Calculated properties

crystal	space group	system	theory	result	measured
indium aluminum nitride InAl$_2$N$_3$	P3m1, No. 156	-	PET-OMAD-S (machine-learned potential)	S_298.15 89.34 J/(mol K)	-
rock-salt LiBr	Fm-3m	at 5 GPa	DFT-PBEsol	isotropically averaged linear thermal expansion coefficient (TEC) at 300 K 23.04 ppm/K; Grüneisen γ(300 K) 1.580; C$_p$(300 K) 47.04 J/(mol K); S_298.15 61.66 J/(mol K)	LiBr (Fm-3m) at ambient pressure: Grüneisen parameter = 1.7 (298 K, thermal expansion), heat capacity = 11.69 cal/(mol K) (298 K), standard entropy = 74.27 J/(mol K) (298.15 K); LiBr (NaCl type, Fm-3m) at ambient pressure: linear thermal expansion coefficient = 50 10⁻⁶/K
layered lithium cobalt oxide (LiCoO2)	-	-	DFT-PBEsol	wavenumber of the lowest-lying optical phonon at the Brillouin zone centre (negative if imaginary) 247.3 cm⁻¹; isotropically averaged linear thermal expansion coefficient (TEC) at 300 K 11.28 ppm/K; basal-plane linear expansion coefficient α$_⊥$ at 300 K 7.960 ppm/K; linear thermal expansion coefficient parallel to the c axis at 300 K 17.91 ppm/K; Grüneisen γ(300 K) 1.388; C$_p$(300 K) 72.84 J/(mol K)	linear thermal expansion coefficient = 13 10⁻⁶/K (polycrystal, 95% dense, 323 to 673 K, dilatometry), heat capacity = 71.56 J/(mol K) (298.15 K, adiabatic calorimetry)
calcium beryllium fluoride CaBeF$_4$	I4$_1$/a, No. 88	-	r2SCAN, harmonic, at constant volume	C$_v$ (r2SCAN, harmonic, T = 298 K) 114.6 J/(mol K)	-
lithium yttrium platinum arsenide LiYPt$_2$As$_2$	P6$_3$/mmc, No. 194	at: M	a learned potential, harmonic, on a structure that the potential relaxed and DFT didn't	first phononic band gap edge ratio from a machine-learned interatomic potential (upper/lower, 1 when there is no gap) 1.26; MLIP zero-point energy E$_{ZPE}$ 31.0 meV per atom; vibrational contribution to the entropy at T = 298 K (ML potential) 217.2 J/(mol K); ML-potential lowest phonon wavenumber at q = M (negative for an imaginary mode) 41 cm⁻¹	-
defect chalcopyrite CdGa$_2$Se$_4$	I-4, No. 82	-	PET-OMAD-S (machine-learned potential)	wavenumber of the lowest-lying optical phonon at the Brillouin zone centre (negative if imaginary) 63.38 cm⁻¹; isotropically averaged linear thermal expansion coefficient (TEC) at 300 K 9.127 ppm/K; Grüneisen γ(300 K) 0.615; C$_p$(300 K) 166.88 J/(mol K); S_298.15 268.87 J/(mol K)	linear thermal expansion coefficient = 14 10⁻⁶/K (along a, 300 to 873 K)
Zr$_2$Ga intermetallic	I4/mcm, No. 140	-	PBEsol, quasi-harmonic to first order, at constant pressure, with the electrons' part, if any	isobaric heat capacity C$_p$ at 300 K (PBEsol) 74.4 J/(mol K)	-
sodium thallium telluride NaTl$_3$Te$_4$	I422, No. 97	element: Na	PBEsol, harmonic, at constant volume	PBEsol harmonic phonon heat capacity C$_V$ at 298 K 196.8 J/(mol K)	-
TiN	P63/mmc	-	a learned potential, harmonic, on a structure that the potential relaxed and DFT didn't	first phononic band gap edge ratio from a machine-learned interatomic potential (upper/lower, 1 when there is no gap) 1.17; MLIP zero-point energy E$_{ZPE}$ 76.0 meV per atom; vibrational contribution to the entropy at T = 298 K (ML potential) 28.6 J/(mol K)	TiN (NaCl type, Fm-3m): standard entropy = 7.24 cal/(mol K) (298 K)
rock-salt ZrC	Fm-3m	at 6 GPa	DFT-PBEsol	isotropically averaged linear thermal expansion coefficient (TEC) at 300 K 4.703 ppm/K; Grüneisen γ(300 K) 1.488; C$_p$(300 K) 37.22 J/(mol K); S_298.15 31.68 J/(mol K)	ZrC (Fm-3m) at ambient pressure: heat capacity = 38 J/(mol K), standard entropy = 7.96 cal/(mol K) (single crystal, 298.15 K); ZrC (face-centred cubic, Fm-3m) at ambient pressure: linear thermal expansion coefficient = 6.74 10⁻⁶/K (ceramic)
CdZn3Se4	Cm	-	PET-OMAD-S (machine-learned potential)	wavenumber of the lowest-lying optical phonon at the Brillouin zone centre (negative if imaginary) 39.38 cm⁻¹; isotropically averaged linear thermal expansion coefficient (TEC) at 300 K 6.690 ppm/K; Grüneisen γ(300 K) 0.706; C$_p$(300 K) 191.20 J/(mol K); S_298.15 308.16 J/(mol K)	-
Na2Te	Fm-3m	-	DFT (LDA)	isotropically averaged linear thermal expansion coefficient (TEC) at 300 K 24.29 ppm/K; Grüneisen γ(300 K) 1.274; C$_p$(300 K) 74.34 J/(mol K); S_298.15 121.05 J/(mol K)	heat capacity = 77.3 J/(mol K) (C1 type, 298.15 K)